{"formula": "NiAl", "sg": "P213", "xc": "LDA", "volume [Å³/atom]": 11.7, "experimental value": "NiAl (Pm-3m): volume 11.96 Å³/atom (diffraction)"}
{"formula": "ordered Ta0.5Nb0.5WSe3Te", "sg": "#156", "xc": "MS-PBEl", "calculated band gap [eV]": 0.00}
{"formula": "CoSn4", "sg": "#68", "xc": "r2SCAN", "field gradient Vzz (Co) [×10²¹ V/m²]": 1.46, "field gradient's asymmetry (Co)": 0.11, "quadrupole coupling size (Co) [MHz]": 14.8, "highest NQR line (Co) [MHz]": 3.16, "field gradient Vzz (Sn) [×10²¹ V/m²]": 13.4, "field gradient's asymmetry (Sn)": 0.66}
{"formula": "MgHfRhIn", "sg": "#99", "xc": "r2SCAN", "mean Bader charge (Mg) [e]": 1.56, "mean Bader charge (Hf) [e]": 1.36, "mean Bader charge (Rh) [e]": -1.94, "mean Bader charge (In) [e]": -0.97}
{"formula": "Co2Ni5Pt5", "sg": "C2/m", "xc": "r2SCAN", "log moment slope with log volume": 0.60, "hydrostatic bulk modulus [GPa]": 231}
{"formula": "C14H12F12I2N2", "sg": "#2", "case": "at 4 GPa", "xc": "HSE06+D3(BJ)", "remark": "doubtful", "mean electron mass [m_e]": 7.55}
{"formula": "Hf4CuAg3Ge8", "sg": "#121", "xc": "r2SCAN", "density of states within about 0.4 eV of the Fermi level [states/eV per atom]": 0.357}
{"formula": "Fe7Al2", "sg": "P-3m1", "case": "+1.2% biaxial strain in the (0001) plane", "xc": "r2SCAN", "strain normal to the (0001) plane [%]": -0.365}
{"formula": "Pd6SbAs2", "sg": "#12", "xc": "r2SCAN", "quadrupole coupling size (As) [MHz]": 42.6, "highest NQR line (As) [MHz]": 24.0}
{"formula": "Ta2NbMo3", "sg": "#123", "xc": "r2SCAN", "states at the Fermi level per eV per atom of its element (Ta 5d)": 0.36, "states at the Fermi level per eV per atom of its element (Nb 4d)": 0.38, "states at the Fermi level per eV per atom of its element (Mo 4d)": 0.53}
{"formula": "K2NaIrH6", "sg": "#225", "xc": "LDA", "volume [Å³/atom]": 12.1}
{"formula": "CeFe4B4", "sg": "P42/n", "xc": "r2SCAN", "plasma frequency [eV]": 1.17, "rms Fermi velocity [×10⁵ m/s]": 0.73, "resistivity times mean free path [×10⁻¹⁶ Ω m²]": 34.9, "lowest plasma frequency [eV]": 0.93, "highest plasma frequency [eV]": 1.55, "resistivity times mean free path along best axis [×10⁻¹⁶ Ω m²]": 26.0}
{"formula": "CaPtSc6I12", "sg": "R-3", "xc": "r²SCAN+rVV10", "shear modulus [GPa]": 16, "Young's modulus [GPa]": 40}
{"formula": "Zn2HgTe3", "sg": "#1", "case": "+2.4% uniaxial strain along [001]", "xc": "r2SCAN", "longest distance from Hg to its first shell of neighbours [Å]": 3.045, "mean transverse strain [%]": -0.859}
{"formula": "Mg6Ag5Bi", "sg": "#71", "xc": "r2SCAN", "plasma frequency [eV]": 5.49, "rms Fermi velocity [×10⁵ m/s]": 8.90, "resistivity times mean free path [×10⁻¹⁶ Ω m²]": 15.2, "lowest plasma frequency [eV]": 5.03, "highest plasma frequency [eV]": 6.21, "resistivity times mean free path along best axis [×10⁻¹⁶ Ω m²]": 12.1}
{"formula": "gallium(III) nitride", "case": "defect pair of Sn at the Ga position and Ge at the Ga position (SnGa–GeGa)", "xc": "HSE06", "net spin moment (charge +2) [μB]": 0}